DFT results

formula & space group & case & method & remark & result & experimental value \\
\hline
K4CuNp3O12 & I4/mmm & - & r2SCAN meta-GGA & - & magnitude of the Cu spin magnetic moment with spin-orbit coupling 0.62 μ_B; net spin magnetic moment including spin–orbit interaction 1.92 μB per formula unit & - \\
tetragonal VMo8 & I4/mmm & - & HSE03 & - & cell volume per atom 15.1 Å³/atom & - \\
AgAt & F-43m & - & HSE06 hybrid DFT & - & computed minimum vertical gap between the valence and conduction bands 1.43 eV & - \\
monoclinic Cr2O(PO4) & C2/c & - & r²SCAN+U & - & separation of the two highest valence bands in the VBM spin channel 0.77 eV & - \\
2D heterostructure ZnPS3/MgPSe3 & - & - & HSE06 with r²SCAN's spin-orbit shift & - & computed band gap of MgPSe3 3.04 eV; computed band gap of ZnPS3 3.43 eV & - \\
Hf4SiN3 & P63/mmc & (10-10) surface & r2SCAN meta-GGA & - & specific surface energy 1.86 J m⁻² & - \\
hexagonal BaAl2O4 & P63 & La_Ba center, position 2a, x/a = 0, y/b = 0, z/c = 0 & r²SCAN with HSE06 band edges & further charges may be stable & number of unpaired electrons per defect of charge +1 0.00; number of unpaired electrons per defect of charge 0 1 & - \\
monoclinic KLiTeBr4Cl2 & C2 & - & DFT (PBEsol) & - & elastic Debye temperature θD 130.6 K & - \\
orthorhombic BaAu2P4 & Fddd & Vac_Ba× center, Ba-rich chemical potentials & r2SCAN meta-GGA & - & formation energy without structural relaxation 4.31 eV; net magnetic moment change Δμ 0.0 μ_B & - \\
monoclinic SrPSe3 & P21/c & - & MACE-MPA-0 (machine-learned potential) & - & cell volume per atom 28.0 Å³/atom & volume 26.68 Å³/atom (diffraction) \\
(100)-oriented orthorhombic BiMnS2Cl surface & Pnma & terminated by a half-occupied layer of S, with Bi beneath, from the bulk band edges & r2SCAN meta-GGA & - & surface electron affinity χ 3.31 eV & - \\
P4/mmm FePt(100)/Pnma GaO2H(100) & - & - & r²SCAN+rVV10 & - & shortest film–substrate distance 2.02 Å; interface dipole -0.29 eV & - \\